Computed values

Crystal; Symmetry; System; experiment; Theory; Result
rhombohedral AlTe (aluminum monotelluride); R3m; -; -; r2SCAN+rVV10; mean electron effective mass 0.38 electron masses
trigonal YCu2AgP2; P-3m1; -; -; r²SCAN; "field gradient Vzz (Y) 1.46 ×10²¹ V/m²; field gradient's asymmetry (Y) 0.00; field gradient Vzz (Cu) 5.92 ×10²¹ V/m²; field gradient's asymmetry (Cu) 0.00; quadrupole coupling size (Cu) 31.5 MHz; highest NQR line (Cu) 15.7 MHz"
tetragonal Y2CoIrB2N2; P-4m2; -; -; r²SCAN; "shear modulus 114 GPa; Young's modulus 291 GPa; Poisson ratio 0.27; density 8.28 g/cm³; hydrostatic bulk modulus 214 GPa; universal anisotropy index 0.14"
trigonal Ba3ZrSn2O9; P-3m1; at a temperature of 300 K; -; r²SCAN; "lattice thermal conductivity within one 100 nm grain (a) 5.2 W/(m K); lattice thermal conductivity within one 100 nm grain (b) 5.2 W/(m K); lattice thermal conductivity within one 100 nm grain (c) 5.1 W/(m K)"
trigonal YSiTe3; P-31m; -; -; HSE06 + SOC; "undoped Seebeck coefficient with scattering by density of states (600 K) -158 μV/K; undoped Seebeck coefficient with scattering by density of states (900 K) -160 μV/K"
HgUBr3; R-3; -; -; HSE; calculated band gap 2.53 eV
wolframite-type scandium niobate; P2/c; -; band gap = 4.8 eV (monoclinic wolframite-type, powder, UV-vis diffuse reflectance); HSE; calculated band gap 5.14 eV
MnCr2MoO8; Cmmm; -; -; HSE; calculated gap of one spin 1.74 eV
SiSn; P63mc; -; -; r²SCAN; volume 27.2 Å³ per atom
rhombohedral Ni7Ti9O24; R3; -; -; r²SCAN; "density 5.06 g/cm³; energy above competing phases 45 meV/atom; cohesive energy 6.13 eV/atom; states at Fermi level 0.32 per eV per atom"
triclinic RbZnBP2O8; P-1; -; -; r²SCAN; "rms displacement at 298 K (O, a) 0.112 Å; rms displacement at 298 K (O, b) 0.118 Å; rms displacement at 298 K (O, c) 0.114 Å"
Sr2Ir3PtSi4; P-4m2; -; -; r²SCAN; "field gradient Vzz (Sr) 2.86 ×10²¹ V/m²; field gradient's asymmetry (Sr) 0.17; quadrupole coupling size (Sr) 21.1 MHz; highest NQR line (Sr) 3.51 MHz"